Calculated properties

We ran DFT-r2SCAN on AgZn3(CO3)4 in C2 and found that its isochoric heat capacity (50 K) is 58 J/(mol K), its isochoric heat capacity (100 K) is 158 J/(mol K), its isochoric heat capacity (200 K) is 260 J/(mol K), its isochoric heat capacity (298 K) is 318 J/(mol K), its isochoric heat capacity (600 K) is 416 J/(mol K) and its isochoric heat capacity (1000 K) is 462 J/(mol K).

When BaGeTeO$_{6}$ in P$\bar{6}$c2, No. 188 is calculated with DFT-r2SCAN, the isochoric heat capacity (50 K) is 29.7 J/(mol K), the isochoric heat capacity (100 K) is 67.5 J/(mol K), the isochoric heat capacity (200 K) is 126.9 J/(mol K), the isochoric heat capacity (298 K) is 163.8 J/(mol K), the isochoric heat capacity (600 K) is 205.2 J/(mol K) and the isochoric heat capacity (1000 K) is 216.9 J/(mol K).

We ran r2SCAN+rVV10 on BiMg$_{3}$Sb in P3m1, No. 156 and found that its isochoric heat capacity (50 K) is 48.0 J/(mol K), its isochoric heat capacity (100 K) is 86.0 J/(mol K), its isochoric heat capacity (200 K) is 111.5 J/(mol K), its isochoric heat capacity (298 K) is 118.5 J/(mol K), its isochoric heat capacity (600 K) is 123.0 J/(mol K) and its isochoric heat capacity (1000 K) is 124.0 J/(mol K).

When orthorhombic palladium disulfide (PdS2) is calculated with r2SCAN+rVV10, the isochoric heat capacity (50 K) is 15.0 J/(mol K), the isochoric heat capacity (100 K) is 33.9 J/(mol K), the isochoric heat capacity (200 K) is 56.7 J/(mol K), the isochoric heat capacity (298 K) is 65.4 J/(mol K), the isochoric heat capacity (600 K) is 72.3 J/(mol K) and the isochoric heat capacity (1000 K) is 73.8 J/(mol K). Measurements on it find a heat capacity of 15.748 cal/(mol K) (298 K).

When CaMnC$_{2}$O$_{6}$ in R$\bar{3}$, No. 148 is calculated with r2SCAN+U, the isochoric heat capacity (50 K) is 27 J/(mol K), the isochoric heat capacity (100 K) is 77 J/(mol K), the isochoric heat capacity (200 K) is 129 J/(mol K), the isochoric heat capacity (298 K) is 158 J/(mol K), the isochoric heat capacity (600 K) is 207 J/(mol K) and the isochoric heat capacity (1000 K) is 230 J/(mol K).

We ran DFT-r2SCAN on NaGeNbO$_{5}$ in P2$_{1}$/c, No. 14 and found that its isochoric heat capacity (50 K) is 24.0 J/(mol K), its isochoric heat capacity (100 K) is 66.4 J/(mol K), its isochoric heat capacity (200 K) is 120.8 J/(mol K), its isochoric heat capacity (298 K) is 149.6 J/(mol K), its isochoric heat capacity (600 K) is 182.4 J/(mol K) and its isochoric heat capacity (1000 K) is 192.8 J/(mol K).

We ran DFT-r2SCAN on ordered RuSb$_{0.5}$As$_{1.5}$ in Pm, No. 6 and found that its isochoric heat capacity (50 K) is 13.5 J/(mol K), its isochoric heat capacity (100 K) is 41.1 J/(mol K), its isochoric heat capacity (200 K) is 63.3 J/(mol K), its isochoric heat capacity (298 K) is 69.3 J/(mol K), its isochoric heat capacity (600 K) is 73.5 J/(mol K) and its isochoric heat capacity (1000 K) is 74.4 J/(mol K).

We ran DFT-r2SCAN on MgCeLi$_{2}$Se$_{4}$ in P2/m, No. 10 and found that its isochoric heat capacity (50 K) is 68.0 J/(mol K), its isochoric heat capacity (100 K) is 137.6 J/(mol K), its isochoric heat capacity (200 K) is 180.0 J/(mol K), its isochoric heat capacity (298 K) is 190.4 J/(mol K), its isochoric heat capacity (600 K) is 196.8 J/(mol K) and its isochoric heat capacity (1000 K) is 198.4 J/(mol K).

We ran DFT-r2SCAN on BaLa2ZnO5 in I4/mcm and found that its isochoric heat capacity (50 K) is 48.6 J/(mol K), its isochoric heat capacity (100 K) is 110.7 J/(mol K), its isochoric heat capacity (200 K) is 171.0 J/(mol K), its isochoric heat capacity (298 K) is 194.4 J/(mol K), its isochoric heat capacity (600 K) is 216.0 J/(mol K) and its isochoric heat capacity (1000 K) is 221.4 J/(mol K).

We ran DFT-r2SCAN on Na$_{3}$VO$_{4}$·3H$_{2}$O in R3, No. 146 and found that its isochoric heat capacity (50 K) is 37 J/(mol K), its isochoric heat capacity (100 K) is 116 J/(mol K), its isochoric heat capacity (200 K) is 202 J/(mol K), its isochoric heat capacity (298 K) is 250 J/(mol K), its isochoric heat capacity (600 K) is 321 J/(mol K) and its isochoric heat capacity (1000 K) is 360 J/(mol K).

We ran r2SCAN+rVV10 on SnSb$_{4}$Te$_{7}$ in P$\bar{3}$m1, No. 164 and found that its isochoric heat capacity (50 K) is 184 J/(mol K), its isochoric heat capacity (100 K) is 260 J/(mol K), its isochoric heat capacity (200 K) is 289 J/(mol K), its isochoric heat capacity (298 K) is 294 J/(mol K), its isochoric heat capacity (600 K) is 298 J/(mol K) and its isochoric heat capacity (1000 K) is 299 J/(mol K).

We ran DFT-r2SCAN on Au$_{2}$ZnO$_{4}$ in I4$_{1}$/amd, No. 141 and found that its isochoric heat capacity (50 K) is 34.3 J/(mol K), its isochoric heat capacity (100 K) is 70.0 J/(mol K), its isochoric heat capacity (200 K) is 110.6 J/(mol K), its isochoric heat capacity (298 K) is 135.1 J/(mol K), its isochoric heat capacity (600 K) is 162.4 J/(mol K) and its isochoric heat capacity (1000 K) is 170.1 J/(mol K).

We ran r2SCAN+rVV10 on tellurium disulfide (TeS$_{2}$) in C2, No. 5 and found that its isochoric heat capacity (50 K) is 27.0 J/(mol K), its isochoric heat capacity (100 K) is 45.9 J/(mol K), its isochoric heat capacity (200 K) is 63.0 J/(mol K), its isochoric heat capacity (298 K) is 68.7 J/(mol K), its isochoric heat capacity (600 K) is 73.2 J/(mol K) and its isochoric heat capacity (1000 K) is 74.1 J/(mol K).

We ran DFT-r2SCAN on GeV$_{4}$Te$_{4}$S$_{4}$ in F$\bar{4}$3m, No. 216 and found that its isochoric heat capacity (50 K) is 88 J/(mol K), its isochoric heat capacity (100 K) is 186 J/(mol K), its isochoric heat capacity (200 K) is 270 J/(mol K), its isochoric heat capacity (298 K) is 298 J/(mol K), its isochoric heat capacity (600 K) is 317 J/(mol K) and its isochoric heat capacity (1000 K) is 321 J/(mol K).

When BaTeSe in Cc, No. 9 is calculated with r2SCAN+rVV10, the isochoric heat capacity (50 K) is 44.4 J/(mol K), the isochoric heat capacity (100 K) is 63.6 J/(mol K), the isochoric heat capacity (200 K) is 71.7 J/(mol K), the isochoric heat capacity (298 K) is 73.2 J/(mol K), the isochoric heat capacity (600 K) is 74.4 J/(mol K) and the isochoric heat capacity (1000 K) is 74.7 J/(mol K).

We ran DFT-r2SCAN on Cr$_{2}$SrAs$_{2}$ in I4/mmm, No. 139 and found that its isochoric heat capacity (50 K) is 41.5 J/(mol K), its isochoric heat capacity (100 K) is 82.5 J/(mol K), its isochoric heat capacity (200 K) is 110.5 J/(mol K), its isochoric heat capacity (298 K) is 118.0 J/(mol K), its isochoric heat capacity (600 K) is 123.0 J/(mol K) and its isochoric heat capacity (1000 K) is 124.0 J/(mol K). Experimentally, Cr2SrAs2 (I4/mmm) has a heat capacity of 121 J/(mol K) (300 K, relaxation calorimetry).

When MnNdSbO in P4/nmm, No. 129 is calculated with DFT-r2SCAN, the isochoric heat capacity (50 K) is 29.6 J/(mol K), the isochoric heat capacity (100 K) is 58.0 J/(mol K), the isochoric heat capacity (200 K) is 82.4 J/(mol K), the isochoric heat capacity (298 K) is 90.8 J/(mol K), the isochoric heat capacity (600 K) is 97.2 J/(mol K) and the isochoric heat capacity (1000 K) is 98.8 J/(mol K).

When Cu$_{3}$BiS$_{4}$ in Pmn2$_{1}$, No. 31 is calculated with DFT-r2SCAN, the isochoric heat capacity (50 K) is 64.0 J/(mol K), the isochoric heat capacity (100 K) is 120.8 J/(mol K), the isochoric heat capacity (200 K) is 170.4 J/(mol K), the isochoric heat capacity (298 K) is 185.6 J/(mol K), the isochoric heat capacity (600 K) is 196.0 J/(mol K) and the isochoric heat capacity (1000 K) is 198.4 J/(mol K).

We ran DFT-r2SCAN on MgCa$_{2}$F$_{6}$ in P4$_{2}$/mnm, No. 136 and found that its isochoric heat capacity (50 K) is 32.4 J/(mol K), its isochoric heat capacity (100 K) is 89.1 J/(mol K), its isochoric heat capacity (200 K) is 162.0 J/(mol K), its isochoric heat capacity (298 K) is 191.7 J/(mol K), its isochoric heat capacity (600 K) is 215.1 J/(mol K) and its isochoric heat capacity (1000 K) is 221.4 J/(mol K).

When LiSiB6 in Cmce is calculated with DFT-r2SCAN, the isochoric heat capacity (50 K) is 3.2 J/(mol K), the isochoric heat capacity (100 K) is 17.6 J/(mol K), the isochoric heat capacity (200 K) is 63.2 J/(mol K), the isochoric heat capacity (298 K) is 104.8 J/(mol K), the isochoric heat capacity (600 K) is 164.8 J/(mol K) and the isochoric heat capacity (1000 K) is 185.6 J/(mol K).

When GaHf$_{3}$C$_{2}$ in P6$_{3}$/mmc, No. 194 is calculated with DFT-r2SCAN, the isochoric heat capacity (50 K) is 32.4 J/(mol K), the isochoric heat capacity (100 K) is 70.8 J/(mol K), the isochoric heat capacity (200 K) is 104.4 J/(mol K), the isochoric heat capacity (298 K) is 122.4 J/(mol K), the isochoric heat capacity (600 K) is 141.0 J/(mol K) and the isochoric heat capacity (1000 K) is 146.4 J/(mol K).

When TaCl4F in I-4 is calculated with r2SCAN+rVV10, the isochoric heat capacity (50 K) is 49.8 J/(mol K), the isochoric heat capacity (100 K) is 85.8 J/(mol K), the isochoric heat capacity (200 K) is 121.2 J/(mol K), the isochoric heat capacity (298 K) is 134.4 J/(mol K), the isochoric heat capacity (600 K) is 145.2 J/(mol K) and the isochoric heat capacity (1000 K) is 148.2 J/(mol K).

When MoSmO$_{4}$Cl in C2/m, No. 12 is calculated with DFT-r2SCAN, the isochoric heat capacity (50 K) is 35.7 J/(mol K), the isochoric heat capacity (100 K) is 78.4 J/(mol K), the isochoric heat capacity (200 K) is 119.0 J/(mol K), the isochoric heat capacity (298 K) is 137.9 J/(mol K), the isochoric heat capacity (600 K) is 161.0 J/(mol K) and the isochoric heat capacity (1000 K) is 169.4 J/(mol K).

When Tb$_{3}$WO$_{9}$B in P6$_{3}$, No. 173 is calculated with DFT-r2SCAN, the isochoric heat capacity (50 K) is 46 J/(mol K), the isochoric heat capacity (100 K) is 112 J/(mol K), the isochoric heat capacity (200 K) is 202 J/(mol K), the isochoric heat capacity (298 K) is 252 J/(mol K), the isochoric heat capacity (600 K) is 314 J/(mol K) and the isochoric heat capacity (1000 K) is 335 J/(mol K).